With r2SCAN, we obtain for Sc6C2S in P-31m an EFG V_zz (Sc) of 3.10 ×10²¹ V/m², an EFG asymmetry parameter η at the Sc site of 0.53, an absolute value of eQV_zz/h at the scandium nucleus of 16.5 MHz, a frequency of the uppermost Sc NQR line of 3.43 MHz, an EFG V_zz (C) of 0.10 ×10²¹ V/m² and an EFG asymmetry parameter η at the C site of 0.00.
With r2SCAN, we obtain for Co2ZrAl in Fm-3m an E_form of -0.5 eV atom⁻¹.
With r2SCAN+rVV10, we obtain for YTe3(010) surface in Cmcm (top layer 2 Te, then Y) a cleavage energy per unit area of 23.3 meV/Å² and a direction-averaged surface stress (tensile positive) of 0.0 N/m.
Calculations on FrRuCl6 in R-3 with MS-PBEl (remark: not the ground state) yield a volume of 37 Å³ per atom.
With r2SCAN+U, we obtain for RbMnAs2O7 in P-1 a number of 4p electrons per arsenic atom in filled states of 1.2, a centroid of the occupied As 4p PDOS (E_VBM = 0) of -5.33 eV, a number of 2p electrons per oxygen atom in filled states of 5.0 and a centroid of the occupied O 2p PDOS (E_VBM = 0) of -3.06 eV.
With r2SCAN, we obtain for Co8N in Fm-3m a magnetic moment per atom of 1.5 μ_B/atom.
With r2SCAN with HSE06 band edges, we obtain for interstitial O in LaTa3O9 in Pnma an unpaired electron count at charge +2 of 0.00, an unpaired electron count at charge +1 of 1, an unpaired electron count at charge 0 of 0.00 and an unpaired electron count at charge -2 of 0.00.
With r2SCAN+rVV10, we obtain for SrZn2Sb2(10-10) surface in P-3m1 (top layer a half-occupied layer of Sr, then ZnSb) a direction-averaged surface stress (tensile positive) of 0.3 N/m.
Calculations on Zn2SbMn3O8 in R-3m with PBEsol (remark: not the ground state) yield an elastic stiffness coefficient c13 of 106.0 GPa, an elastic stiffness coefficient c33 of 274.5 GPa, an elastic stiffness coefficient c44 of 48.60 GPa, a largest on-site spin moment of 3.871 μ_B, a Hill-averaged Poisson ratio of 0.346 and a polycrystalline longitudinal sound velocity of 6.283 km/s.
With r2SCAN+U, we obtain for TiW(PO4)3 in R3c a CBM effective mass of 8.00 mₑ.
With r2SCAN+rVV10, we obtain for Tl4TeSe4 in C2/m an average QTAIM charge of Tl of 0.47 e, an average QTAIM charge of Te of 0.90 e and an average QTAIM charge of Se of -0.70 e.
With HSE06, we obtain for a fluorine-on-sulfur substitution (F(S)) in ScInS3 in Cmc21 (site at 0 0.06 0.75, multiplicity 4, Wyckoff letter a) a trap level E_t − E_v (-1/+1) of 1.79 eV and a trap depth E_c − E_t (-1/+1) of 0.88 eV.
With HSE06+SOC, we obtain for Bi3InS6 in Cmc21 a Seebeck coefficient α at 900 K without doping of -148 μV K⁻¹.
With r2SCAN, we obtain for CaNb10O18 in Pc an energy above the ground-state hull of 1 meV/atom, a cohesive energy per atom of 6.81 eV atom⁻¹ and a D_calc of 5.94 g/cm³.
With r2SCAN, we obtain for LiMnOs3 in P2/c an E_form of 0.0 eV atom⁻¹.
With HSE06+SOC, we obtain for YMgGa in P-62m an intrinsic charge-carrier density (n_i, 300 K) of 2.3e+20 per cm³, an intrinsic charge-carrier density (n_i, 600 K) of 2.6e+20 per cm³ and an intrinsic charge-carrier density (n_i, 900 K) of 3.3e+20 per cm³.
With PBEsol+D3(BJ), we obtain for Cd3Bi2S2Cl8 in C2/m a CBM effective mass of 0.76 mₑ.
With SevenNet-0 (machine-learned potential), we obtain for Pt5Pd3 in R-3m (remark: without LO-TO splitting) a highest optical phonon frequency at Γ of 170 cm^-1.
With LDA, we obtain for NbNiSn in F-43m a bulk modulus of 169 GPa.
With SevenNet-0 (machine-learned potential), we obtain for ordered Si0.5Sn0.5 in P3m1 (biaxially strained by +2.4% in the (10-10) plane) an E_strain of 5.330 meV/atom and a half-trace of the in-plane stress tensor (compression negative) of 1.362 GPa.
Calculations on V2RhPt9 in P4/mmm with r2SCAN yield a volume of 15 Å³ per atom.
With rVV10, we obtain for SiP in C2/m (remark: without LO-TO splitting) a highest optical phonon frequency at Γ of 526 cm^-1. Measurements on SiP (Cmc21) find a highest zone-centre phonon of 554 cm⁻¹ (polarised Raman).
Calculations on K2InCl5·H2O in Pnma with r2SCAN yield a CBM effective mass of 0.55 mₑ.
With r2SCAN+U, we obtain for Ce2Br5F2 in Cmmm an EFG V_zz (F) of 4.15 ×10²¹ V/m² and an EFG asymmetry parameter η at the F site of 0.01.
Calculations on ordered Sn0.125Ge0.125Si0.75 in Pm (+1.5% shear deformation between [100] and [001]) with GFN1-xTB (tight binding) yield an E_strain of 0.468 meV/atom and a shearing stress (τ) of 0.435 GPa.
With HSE06+SOC, we obtain for CdIn4Sb4Se in R3m a Seebeck coefficient S (undoped, DOS scattering, 300 K) of -165 μV K⁻¹, a Seebeck coefficient S (undoped, DOS scattering, 600 K) of -96 μV K⁻¹ and a Seebeck coefficient S (undoped, DOS scattering, 900 K) of -73 μV K⁻¹.
Calculations on Zn2GeS4 in I-4 with r2SCAN yield a volume of 21 Å³ per atom.
With r2SCANh, we obtain for KNb3O6(SeO3)2 in R32 a static k value of 17.
Calculations on hole carriers in Nb2NiSe2S4 in C2/m with HSE06+SOC yield a thermopower at 300 K for a doping level of 1e+19 cm⁻³ of -5 μV K⁻¹, a thermopower at 300 K for a doping level of 1e+20 cm⁻³ of -5 μV K⁻¹ and a thermopower at 300 K for a doping level of 1e+21 cm⁻³ of 4 μV K⁻¹.
Calculations on ScRu2Al10 in Cmcm with r2SCAN yield a resistivity × MFP, worst axis of 47.3 ×10⁻¹⁶ Ω m².
With r2SCAN+U+rVV10, we obtain for Sr2MnBr6 in P21/c a nearest-neighbour bond length d(Mn–Br) of 2.64 Å and a nearest-neighbour bond length d(Sr–Br) of 3.05 Å.
With r2SCAN, we obtain for D022 TiAl3 a density of states N(E) averaged over approximately E_F ± 0.2 eV of 0.406 states/eV per atom, an average electron speed at the Fermi level of 5.007 10⁵ m/s, a polarization-averaged intraband plasma energy of 4.419 eV, an in-plane Drude plasma frequency of 4.552 eV, an ω_p ∥ c of 4.139 eV and a direction-averaged ρλ of 14.29 10⁻¹⁶ Ω m².